{"formula": "triclinic Na3Cr4O12", "sg": "P1, triclinic", "xc": "r²SCAN+U", "average volume per atom [Å³ per atom]": 14}
{"formula": "orthorhombic Cs3NaTe", "sg": "Cmc21, orthorhombic", "xc": "DFT-PBE", "average volume per atom [Å³ per atom]": 68}
{"formula": "KH", "sg": "Fm-3m", "xc": "DFT-PBE", "average volume per atom [Å³ per atom]": 23, "observed": "volume 23.15 Å³/atom (diffraction)"}
{"formula": "rhombohedral Y4GeS3", "sg": "R-3m, rhombohedral", "xc": "DFT-r2SCAN", "average volume per atom [Å³ per atom]": 22}
{"formula": "CaCu5-type LaCu5", "sg": "P6/mmm, hexagonal", "xc": "DFT-PBE", "average volume per atom [Å³ per atom]": 16}
{"formula": "tetragonal Fe6Rh9Sn5", "sg": "I-4, tetragonal", "xc": "DFT-PBE", "average volume per atom [Å³ per atom]": 15}
{"formula": "tetragonal Co2NiIrAl4", "sg": "P4/mmm, tetragonal", "case": "2:2 superlattice", "xc": "DFT-PBEsol", "average volume per atom [Å³ per atom]": 12}
{"formula": "monoclinic Eu5Nb4TcO20", "sg": "C2/c, monoclinic", "xc": "DFT-r2SCAN", "average volume per atom [Å³ per atom]": 13}